Calculated properties

formula, space group, system, measured, method, V/N [Å3/atom]
Zn2HfO4, Imma, -, -, HISS, 11.7
InGa6Sb5As2, R3m, -, -, PBEsol, 27.6
Hf6CuSn2, P-62m, -, -, r2SCAN, 20.9
BaCu2BiSb, P4/nmm, -, -, r2SCAN+rVV10, 24.2
SiGeO4, P-3m1, -, -, rVV10, 10.5
CuMgMo2N3, Pm, -, -, r2SCAN, 10.2
YCo4Au3O12, Im-3, -, -, r2SCAN+U, 9.8
proustite (silver thioarsenite), -, -, "volume = 21.03 Å³/atom (300 K, diffraction)", HSE06, 22.7
ZrPtGe, Pnma, no spin, "ZrPtGe (Pnma): volume = 16.91 Å³/atom (295 K, diffraction)", HSE06, 17.0
Li2CaZr2N4, R-3m, -, -, r2SCAN, 11.5
IrAlO4, Cmmm, -, -, r2SCAN, 9.8
CsRbSbF5, Amm2, -0.8% biaxial strain in the (100) plane, -, r2SCAN, 20.0